Computed values

- Ni4TiMg (F-43m), neutral V_Mg, 24-atom supercell: PBEsol DOS near E_F (about ±0.4 eV) 0.875 states/eV per atom
- Tl2Zn4NbTa (P4/mmm), superlattice, 1/1 stacking: SevenNet-l3i5 (machine-learned potential) stiffness matrix element C44 42.54 GPa, Hill-averaged Poisson ratio 0.401, longitudinal sound velocity v_l (polycrystalline) 3.276 km s⁻¹, transverse wave speed c_T in a polycrystalline solid 1.330 km s⁻¹, Debye temperature from elastic wave velocities 172.4 K
- CdKAs (P4/nmm): r2SCAN+rVV10 valence-band hole effective mass within the ab plane 0.34 m_e, effective hole mass along the crystallographic c axis 43 m_e
- GaBaSi (P4/nmm): PBEsol atomic volume 26.5 Å^3/atom
- W2Y2O9 (P21/c): r2SCAN shear modulus G 59.7 GPa, Young's modulus 156 GPa, Poisson ratio (ν) 0.31, calculated density 7.27 g/cm³, bulk modulus of elasticity 136 GPa, universal anisotropy index A^U 1.6
- RhSi (P21/c): r2SCAN PDOS(E_F) of rhodium 4d orbitals per eV per atom of Rh 0.093, PDOS(E_F) of silicon 3p orbitals per eV per atom of Si 0.036
- I41/a SrAu2O4(110) on I-42d SiO2(101): r2SCAN+rVV10 with HSE06 band edges valence band offset (SrAu2O4 relative to SiO2) 1.95 eV, conduction band offset (SrAu2O4 relative to SiO2) -2.75 eV
- Cu6Ni6Sc (Immm): r2SCAN R at λ = 450 nm 59 %, R at λ = 550 nm 58 %, R at λ = 633 nm 62 %, R at λ = 650 nm 62 %
- Ga2CaSr2 (R-3m): r2SCAN VLT (10 nm film) 33 %, width of the energy range where the principal components of Re ε differ in sign 0.00 eV, mean imaginary dielectric constant ε₂ due to interband transitions at wavelengths of 800 to 2500 nm 22
- MnNi2 (C2/m): r2SCAN atomic volume 11.4 Å^3/atom
- ZnHgS2 (P-4m2), Er_Hg: r2SCAN with HSE06 band edges (remark: 4f levels left out) (+/0) thermodynamic transition level above the valence band edge 1.53 eV, (+/0) thermodynamic transition level below the conduction band edge 0.01 eV
- Y3NiPt2 (P21/m): r2SCAN bare conduction-electron plasma energy E_p 3.22 eV, minimum unscreened plasma energy over polarizations 2.65 eV, lowest volume plasmon energy E_p 12.01 eV, localized surface plasmon resonance quality factor −ε_1/ε_2 at 633 nm 0.15, absorptance averaged over the solar spectrum in the opaque limit 42 %, VLT (10 nm film) 28 %
- M'-TaErO4: r2SCAN energy spacing of the two uppermost valence bands 0.10 eV
- Zn2AuCaSi (I4mm): r2SCAN mean Bader atomic volume of calcium 13.7 Å^3, mean Bader atomic volume of gold 27.7 Å^3, mean Bader atomic volume of zinc 15.5 Å^3, mean Bader atomic volume of silicon 20.8 Å^3
- SnGaAg2La (P4/nmm): r2SCAN R at λ = 450 nm 46 %, R at λ = 550 nm 51 %, R at λ = 633 nm 52 %, R at λ = 650 nm 52 %
- Mg2Ge2As3P (C2), hole carriers: r2SCAN + SOC thermopower at 900 K for a doping level of 1e+18 cm⁻³ 666 μV/K, thermopower at 900 K for a doping level of 1e+19 cm⁻³ 470 μV/K, thermopower at 900 K for a doping level of 1e+20 cm⁻³ 285 μV/K, thermopower at 900 K for a doping level of 1e+21 cm⁻³ 135 μV/K
- Te2O3F2 (P-1): GW (G0W0@r2SCAN) theoretical E_g 5.34 eV
- Rb2CuI2Cl2 (Cmce): r2SCAN+rVV10 unsigned on-site spin magnetic moment (Cu, w/ SOC) 0.47 μ_B
- calcium ferrite-type Al2MgO4 (Pnma): r2SCAN phonon free energy F_ph(50 K) 85 meV atom⁻¹, phonon free energy F_ph(100 K) 85 meV atom⁻¹, phonon free energy F_ph(200 K) 81 meV atom⁻¹, phonon free energy F_ph(298 K) 72 meV atom⁻¹, phonon free energy F_ph(600 K) 10 meV atom⁻¹, phonon free energy F_ph(1000 K) -125 meV atom⁻¹
- Pb4Os6O19 (I23): HSE06 size of the largest magnetic moment inside any osmium atomic sphere 0.76 μ_B
- BaAg3Al5 (Cmcm), (010) surface: r2SCAN surface energy per unit area 0.98 J m-2
- Sc0.65In0.35NbO4 (P2/c), substitutionally disordered alloy: HSE06 theoretical band gap in the presence of spin-orbit coupling 5.04 eV
- Ti2CaBa3O8 (P-3m1): r2SCAN formation energy -3.31 eV atom⁻¹
- CrGe (P213), temperature: 600 K: r2SCAN median mean free path of heat-carrying phonons 17 nm, median group speed of heat-conducting phonon modes 2.8 km s⁻¹, median relaxation time τ of the heat carriers 5.4 ps
- Ti3C2Cl2 contact to 1L-α-In2Se3 (octahedral In down): r2SCAN+rVV10 energy per unit area to separate the interface into unrelaxed slabs 0.272 J m-2, interlayer spacing at the contact 3.421 angstrom, work function Φ of the contact 4.271 eV, ΔE_vac on adding the sheet -0.334 eV
- WPO4F (C2/c): r2SCAN+U P–O nearest-neighbor distance 1.53 angstrom, W–O nearest-neighbor distance 1.99 angstrom, W–F nearest-neighbor distance 2.06 angstrom
- NiV2O6 (C2/m): r2SCAN atomic volume 11.1 Å^3/atom [experiment: NiV2O6 (P-1): volume = 10.88 Å³/atom (diffraction)]
- LaRuAsN (P4/nmm): r2SCAN ω_p 3.22 eV, rms electron group velocity at E_F 4.72 ×10⁵ m/s, product of resistivity and mean free path 22.9 ×10⁻¹⁶ Ω m², lowest free-carrier plasma energy 2.99 eV, highest plasma frequency ω_p in any direction 3.33 eV, resistivity–mean free path product along the best axis 20.9 ×10⁻¹⁶ Ω m²
- Fe8CoZn3O16 (P-4m2), temperature: 300 K: r2SCAN+U lattice thermal conductivity κ_L in the a direction 20 W m⁻¹ K⁻¹, κ_ph ∥ b 20 W m⁻¹ K⁻¹, lattice part of the thermal conductivity along c 20 W m⁻¹ K⁻¹
- Sn4Mn4Nd3 (Immm): r2SCAN incompressibility 70 GPa
- zinc-blende BeSe, biaxially strained by -2.4% in the (111) plane: SevenNet-l3i5 (machine-learned potential) (remark: without LO-TO splitting) highest Γ-point phonon frequency 500 cm⁻¹ [experiment: BeSe (F-43m): highest zone-centre phonon = 501 cm⁻¹ (film, Raman scattering)]
- AgK2RbO2 (Pnnm): r2SCAN number of electrons in occupied 4p states per Rb atom 6.0, mean energy of the filled rubidium 4p states measured from the valence band edge -10.95 eV, number of electrons in occupied 3p states per K atom 6.0, mean energy of the filled potassium 3p states measured from the valence band edge -13.27 eV, number of electrons in occupied 4d states per Ag atom 9.6, mean energy of the filled silver 4d states measured from the valence band edge -3.41 eV